Simulation summary

- SrMgCdSn2 (space group F222, No. 22): PBEsol a-axis lattice constant 6.610 Å, b lattice parameter 6.574 Å, unit-cell parameter c 12.60 Å, mass density 5.601 g cm⁻³, mean nearest-neighbor separation 3.019 Å, mean separation ⟨d⟩ between cadmium and its 4 closest neighbors 2.898 Å
- ScTe (space group P63/mmc, No. 194), Cl_Te center (site 2 of 2), 1/16 substitution: r2SCAN a-axis lattice constant 4.121 Å, unit-cell parameter c 13.79 Å, average bond length at the dopant site (6 nearest neighbors) 3.153 Å, change in cell volume per atom -0.171 %
- KCd2InSe4 (space group I-42m, No. 121), (001) biaxial strain, ε = +2%: r2SCAN a-axis lattice constant 7.038 Å, unit-cell parameter c 9.780 Å, mass density 4.763 g cm⁻³, mean nearest-neighbor separation 2.684 Å, shortest In–neighbor distance in the first coordination shell 2.577 Å, longest In bond length in the first coordination shell 2.577 Å
- BeAg2TiSe4 (space group I-4, No. 82), 3 GPa: r2SCAN a-axis lattice constant 5.776 Å, unit-cell parameter c 10.69 Å, mass density 5.479 g cm⁻³, mean nearest-neighbor separation 2.326 Å, shortest Se–neighbor distance in the first coordination shell 2.201 Å, longest Se bond length in the first coordination shell 2.622 Å
- Li2CuAsS4 (space group I-42m, No. 121): HSE06 a-axis lattice constant 5.309 Å, mass density 2.999 g cm⁻³, mean nearest-neighbor separation 2.258 Å
- tetragonal scheelite BiVO4: HSE06 a-axis lattice constant 5.109 Å, unit-cell parameter c 11.635 Å [experiment: a = 5.147, c = 11.722 Å (tetragonal scheelite type)]
- YbAgSb (space group F-43m, No. 216): r2SCAN a-axis lattice constant 6.751 Å, mass density 8.695 g cm⁻³, mean nearest-neighbor separation 2.923 Å, mean separation ⟨d⟩ between silver and its 8 closest neighbors 2.923 Å
- orthorhombic GeS2 (space group Fdd2, No. 43): HSEsol (remark: it relaxed far from the starting structure) a-axis lattice constant 10.909 Å, b lattice parameter 22.503 Å, unit-cell parameter c 8.050 Å [experiment: a = 11.66, b = 22.34, c = 6.86 Å (diffraction, on the paper's own axes)]
- 1T-TaSe2 (space group P-3m1): r²SCAN+D3(BJ) a-axis lattice constant 3.482 Å, unit-cell parameter c 6.279 Å, mass density 8.534 g cm⁻³, mean nearest-neighbor separation 2.590 Å, shortest Ta–neighbor distance in the first coordination shell 2.590 Å, longest Ta bond length in the first coordination shell 2.590 Å [experiment: a = 3.477, c = 6.272 Å (1T), density 8.569 g/cm³ (1T)]
- Zr2Co (space group I4/mcm, No. 140): HSE06+D3 a-axis lattice constant 6.239 Å, unit-cell parameter c 5.616 Å [experiment: a = 6.36, c = 5.514 Å (303 K, powder XRD)]
- Ta2CoAl3 (space group R-3m), Ti substituting for Ta, 1 in 8: r2SCAN a-axis lattice constant 5.061 Å, unit-cell parameter c 11.79 Å, average bond length at the dopant site (16 nearest neighbors) 2.954 Å, change in cell volume per atom 0.034 %
- rhombohedral LaGaO3: r2SCAN a-axis lattice constant 5.531 Å, unit-cell parameter c 13.35 Å, mass density 7.229 g cm⁻³, mean nearest-neighbor separation 2.066 Å, mean separation ⟨d⟩ between gallium and its 6 closest neighbors 1.975 Å [experiment: a = 5.579, c = 13.54 Å (high-temperature, LaAlO3 type, high-temperature phase, hexagonal axes); LaGaO3 (perovskite, Pnma): density 7.208 g/cm³ (from unit-cell volume)]